Simulation summary

formula, space group, system, lab value, theory, remark, result
Sr2ScRhO5, Cmc21, -, -, DFT (r2SCAN), -, field gradient Vzz (Sc) 2.88 ×10²¹ V/m²; field gradient's asymmetry (Sc) 0.75; quadrupole coupling size (Sc) 15.3 MHz; highest NQR line (Sc) 3.08 MHz; field gradient Vzz (Rh) -6.35 ×10²¹ V/m²; field gradient's asymmetry (Rh) 0.49
SO2, Aea2, -, -, hybrid DFT (HSE06), -, calculated band gap 4.31 eV
CaFeC, P4/nmm, -, -, r2SCAN+rVV10, the magnetic order is undecided, magnetic moment 0.00 μB per atom
KAgF4, I4/mcm, "(001) surface, ending in half a plane of Ag over 2 F, from the bulk band edges", -, hybrid DFT (HSE06), -, surface ionization energy 10.73 eV
SrIn2Sn2, I4/mmm, -, -, DFT (r2SCAN), -, mean interband ε2 from 800 to 2500 nm 9.8
Ge(PO4)F, Pnma, at 600 K, -, DFT (r2SCAN), -, median speed (heat carriers along the worst direction) 2.4 km/s; median lifetime (heat carriers along the worst direction) 4.9 ps
Mg2HgSe3, Cc, valence-band holes, -, HSE06 with spin–orbit coupling, -, highest power factor over relaxation time (300 K) 10 ×10¹⁰ W/(m K² s); highest power factor over relaxation time (600 K) 23 ×10¹⁰ W/(m K² s); highest power factor over relaxation time (900 K) 34 ×10¹⁰ W/(m K² s)
Ba2V3O9, P21, biaxially strained by -1% in the (001) plane, unstrained Ba2V3O9 (P21): volume = 14.70 Å³/atom (diffraction), hybrid DFT (HSE06), -, volume 14.9 Å³ per atom